Computed values

* PbCdSn2Se4 (No. 10), -1.5% uniaxial strain along [100]: PET-MAD-S 1.6 (machine-learned potential) V/N 26.7 A^3/atom
* Hf2RuPt3Si4 (P-4m2), at 15 GPa: SG4 V/N 14.6 A^3/atom
* PbPt2O6 (No. 60): r2SCAN V/N 11.7 A^3/atom
* FrMnTe2 (No. 15): r2SCAN+rVV10 V/N 38.8 A^3/atom
* L10-ordered MnGa, +2% uniaxial strain along [110]: PET-OMat-S (machine-learned potential) (remark: not the ground state; doubtful: it relaxed to a cell whose proportions differ from the given one's by over 8%) V/N 13.6 A^3/atom
* MnZn5 (No. 189): r2SCAN V/N 14.2 A^3/atom
* LiUI6 (No. 162): r2SCAN+rVV10 V/N 39.9 A^3/atom
* Sr3GeTe4 (No. 31): r2SCAN+rVV10 V/N 35.7 A^3/atom
* Tl2SnI6 (Fm-3m): SevenNet-l3i5 (machine-learned potential) V/N 43.8 A^3/atom
* Pt3Ga2 (No. 148): PBEsol V/N 16.5 A^3/atom
* MgRuCo2C (No. 123), +3% biaxial strain in the (001) plane: SevenNet-0 (machine-learned potential) V/N 12.1 A^3/atom
* HfV2WO10 (No. 75), at 7.5 GPa: PBEsol V/N 11.8 A^3/atom
* InB3N3P (No. 38): vdW-DF3-opt2 V/N 14.5 A^3/atom
* delta-AuSn (P63/mmc), -2.4% biaxial strain in the (0001) plane: HSE06 V/N 22.3 A^3/atom [measured: unstrained AuSn (P63/mmc): volume 22.35 Å³/atom (diffraction)]
* Cs12Zn5GeSe12 (No. 1): r2SCAN+rVV10 V/N 36.0 A^3/atom
* LaPdGa3 (No. 107): r2SCAN V/N 20.0 A^3/atom